DFT results

β-CdUO4, CB electrons; HSE06 with spin–orbit coupling; Seebeck coefficient at 900 K (doping 1e+18 per cm³) -858 μV/K; Seebeck coefficient at 900 K (doping 1e+19 per cm³) -660 μV/K; Seebeck coefficient at 900 K (doping 1e+20 per cm³) -461 μV/K; Seebeck coefficient at 900 K (doping 1e+21 per cm³) -260 μV/K
Na2IrTeO6 (R3); r2SCAN; mean Bader basin volume (Na) 8.3 Å³; mean Bader basin volume (Ir) 12.6 Å³; mean Bader basin volume (Te) 9.2 Å³; mean Bader basin volume (O) 14.7 Å³
Li3TaSe4 (lithium tantalum selenide) (P-43m), fixed Li3TaS4 cell; HSE06; mean distance to the nearest neighbour 2.455 Å; mean distance from the Se site to its 4 nearest neighbours 2.521 Å
Eu(BH4)2 (Pbcn); HSE06; electronic permittivity 2.93; refractive index 1.71; birefringence 0.042; reflectance below the gap 0.069; electronic polarisability 9.82 Å³ per formula unit
Sr3Mn2WO9 (strontium manganese tungsten oxide) (P-3m1); r2SCAN; sizes of spin moments (with spin-orbit coupling, Mn) 3.34 μB; net spin moment (with spin-orbit coupling) 7.99 μB per formula unit
GeS (P213); r2SCAN; volume 23 Å³/atom [experiment: GeS (Pnma): volume = 20.48 Å³/atom (diffraction)]
C7H6ClNS (P-1); r2SCAN+rVV10; energy above hull 245 meV/atom; cohesive energy 4.88 eV/atom; density 1.62 g/cm³
NiAg2Zn5 intermetallic (I4/mmm); r2SCAN; nearest neighbours (Ni–Zn) 2.56 Å; nearest neighbours (Zn–Zn) 2.56 Å; nearest neighbours (Ag–Zn) 2.74 Å
SrAuSb (P63/mmc); r2SCAN+rVV10; nearest neighbours (Au–Sb) 2.71 Å; nearest neighbours (Sr–Sb) 3.47 Å
Sc3AgGa intermetallic (Cmcm); r2SCAN; bulk modulus 78 GPa
La2SiO5 (C2/c), Cl on O's site, site 4e at 0 0.25 0.25; r2SCAN with HSE06 band edges (remark: further charges may be stable); unpaired electrons (charge +1) 0.00; unpaired electrons (charge 0) 1
SrErCuTe3 (strontium erbium copper telluride) (Cmcm); r2SCAN+rVV10; formation energy -1.4 eV/atom
CdH2Se2O8 (P21/c); r2SCAN; electrons per atom (filled shells, Cd 4d) 9.9; band centre from the valence band top (filled shells, Cd 4d) -5.43 eV; electrons per atom (filled shells, H 1s) 0.3; band centre from the valence band top (filled shells, H 1s) -7.08 eV; electrons per atom (filled shells, Se 4p) 1.4; band centre from the valence band top (filled shells, Se 4p) -5.34 eV
YBi2S4Cl (C2/m); r2SCAN+rVV10; energy above hull 43 meV/atom; cohesive energy 4.08 eV/atom; density 5.76 g/cm³; formation energy with spin-orbit coupling -1.117 eV/atom
Sr3Cu2Fe2O5S2 (I4/mmm); r2SCAN; mean on site force constant (Sr) 104 N/m; mean on site force constant (Cu) 37 N/m; mean on site force constant (Fe) 263 N/m; mean on site force constant (O) 158 N/m; mean on site force constant (S) 103 N/m
Ba3Sc4O9 (barium scandium oxide) (R-3); r2SCAN; electron effective mass 2.30 m_e
ZrSi2C3 (Imm2); PBEsol; bulk modulus 187 GPa
HfCoAl2 intermetallic (Cmcm), (021) face, spin-unpolarized; r2SCAN; surface energy 2.2 J/m2
rhombohedral BaTiF6(11-20)/rhombohedral Bi2Se3(0001) stack; r2SCAN+rVV10; work of separation 0.19 J/m²; shortest distance across 2.91 Å; interface dipole 0.13 eV
KLaSi(CN2)4 (P21212); r2SCAN; electrons per atom (filled shells, Si 3p) 1.3; band centre from the valence band top (filled shells, Si 3p) -6.36 eV; electrons per atom (filled shells, C 2p) 2.0; band centre from the valence band top (filled shells, C 2p) -4.46 eV; electrons per atom (filled shells, N 2p) 4.0; band centre from the valence band top (filled shells, N 2p) -3.16 eV
CuMn2O4 (copper manganese oxide) (I41/amd), along: 1 1 0; r2SCAN; ideal tensile strength 14.1 GPa; tensile strain at the peak stress 16 %
MgZn2(AsO4)2 (P21/c), Zn-site vacancy (VZn); r2SCAN with HSE06 band edges (remark: further charges may be stable); transition level above valence band (+2/+1) 0.92 eV; transition level below conduction band (+2/+1) 3.97 eV; transition level above valence band (+1/0) 1.03 eV; transition level below conduction band (+1/0) 3.86 eV; transition level above valence band (-1/-2) 2.32 eV; transition level below conduction band (-1/-2) 2.57 eV
Mg2VBr6 (magnesium vanadium bromide) (C2/m), 2D form, 2-layer; r2SCAN+D3(BJ) (remark: doubtful: differences from other cells or methods may come from unequal k-meshes, smearings or other settings); hole mass (harmonic mean over directions) 3.711 m_e
BaPb4O5 (P4/n); HSE06; calculated least direct gap 2.85 eV; calculated band gap with spin-orbit coupling 2.81 eV; density 7.44 g/cm³; energy above competing phases 50 meV/atom
In5GaP4Sb2 (P3m1), neutral In-site vacancy (VIn) (site 5 of 5), 36-atom host supercell, chemical potentials taken from the elemental phases; r2SCAN+D3(BJ); formation energy 1.7 eV
ZrMoN (zirconium molybdenum nitride) (P4/nmm); r2SCAN+DMFT at 600 K; magnetic ions' share of the states at the poorer edge of the gap by DMFT, taken as 0 if there is no gap or a wide band sets it 0.00 %
FrGdS4 (francium gadolinium sulfide) (P4/nbm); r2SCAN+rVV10 shifted to the HSE06 gap; calculated onset above band gap 0.81 eV; onset of direct absorption at 10 per μm 3.40 eV; direct absorption at 589 nm 0.00 per μm; efficiency of an ideal solar cell 0.5 μm thick by direct absorption 4.6 %
Rb2MnV2O7 (P42/mnm); r2SCAN+U; volume 18 Å³/atom
Hf3TiN4 (hafnium titanium nitride) (R-3m); Eliashberg theory (on r2SCAN's linear response, with PBEsol's spin-orbit correction); Sommerfeld coefficient γ in r2SCAN, with any correction for spin-orbit coupling 11.29 mJ/(mol K²); superconducting temperature by anisotropic Eliashberg theory in r2SCAN, with any correction for spin-orbit coupling 12.3 K; electron-phonon coupling λ 0.86; superconducting temperature by isotropic Eliashberg theory 11.9 K; spread of the superconducting gap over the Fermi surface in r2SCAN, with any correction for spin-orbit coupling 39 %; London penetration depth without defects in r2SCAN, with any correction for spin-orbit coupling 39 nm
MgAg5Sn intermetallic (C2/c); r2SCAN; calculated band gap 0.0 eV
NbV4Ga intermetallic (Cmmm); r2SCAN; elastic constant (C44) 87.3 GPa; elastic constant (C55) 55.5 GPa; elastic constant (C66) 77.7 GPa
HfSn(BO3)2 (R-3); r2SCAN; mean Bader basin volume (Hf) 9.9 Å³; mean Bader basin volume (Sn) 19.6 Å³; mean Bader basin volume (B) 1.6 Å³; mean Bader basin volume (O) 14.6 Å³